First-principles data

According to r2SCAN, Sc$_{4}$ZrCo$_{5}$ [P4/mmm] has a volume of 15.7 Å³/atom.

According to r2SCAN, La$_{3}$Au$_{2}$In [P4/mmm] has an average QTAIM atomic volume of La of 23.9 Å^3, an average QTAIM atomic volume of Au of 31.2 Å^3 and an average QTAIM atomic volume of In of 34.9 Å^3.

At the r2SCAN level, Sr$_{4}$CaSi$_{3}$ [I4/mcm] (remark: metallic, and in good metals electrons carry most of the heat) shows a Pugh's ratio B/G of 1.39, a longitudinal wave speed c$_{L}$ of 4.75 km/s, a v$_{t}$ of 2.88 km/s, an average speed of sound of 3.18 km/s, a θ$_{D}$ of 300 K and a minimum lattice contribution to the thermal conductivity of 0.59 W/(m·K).

At the r2SCAN+rVV10 level, Ba$_{4}$AgAl [P4/mmm] shows a N_5d(E$_{F}$) of Ba in states/(eV·Ba atom) of 0.69, a N_4d(E$_{F}$) of Ag in states/(eV·Ag atom) of 0.028 and a N_3p(E$_{F}$) of Al in states/(eV·Al atom) of 0.72.

According to r2SCAN+rVV10, rhombohedral Ga$_{2}$O$_{3}$(0001) on top of monoclinic Ga$_{4}$GeO$_{8}$(20$\bar{1}$) has a separation work of 0.421 J/m², a shortest interfacial contact distance of 1.99 angstrom and a potential step due to the interface dipole of 0.967 eV.

At the r2SCAN+rVV10 with HSE06 band edges level, P6/mmm TiB2(10-12) on I-42m Ag2BaGeS4(001) (remark: this method failed a lab check: a barrier's change between two metals on one substrate) shows a Schottky barrier to the conduction band of 0.97 eV and a Schottky barrier to the valence band of 0.66 eV.

At the r2SCAN+rVV10 level, La$_{4}$GeSbTe$_{2}$ [P2/m] shows a heat of formation of -1.62 eV atom⁻¹.

At the r2SCAN + SOC level, MoMn$_{4}$Al [F$\bar{4}$3m] shows a MAE density of 1.26 MJ/m³ and a magnetocrystalline energy of 0.16 meV per magnetic atom.

According to HSE06, the (101) surface of chalcopyrite AgGaSe2 [I-42d] (ending in Se over Ga, from the bulk band edges) has a surface electron affinity (EA) of 4.62 eV.

According to r2SCAN, RbPuP$_{2}$S$_{7}$ [P2$_{1}$/c] has a K$_{0}$ of 22 GPa.

At the r2SCAN level, Y$_{4}$Ga$_{2}$Ge$_{5}$ [P2/m] shows an interband contribution to ε$_{2}$ at 3 eV of 16 and an interband contribution to ε$_{2}$ at 5 eV of 8.4.

At the SOGGA level, CoPd$_{3}$ [P4/mmm] shows a total magnetic moment per atom of 0.72 μB/atom. In the lab, CoPd3 (alloy, Fm-3m) shows a saturation moment per atom of 0.85 μB (magnetic induction).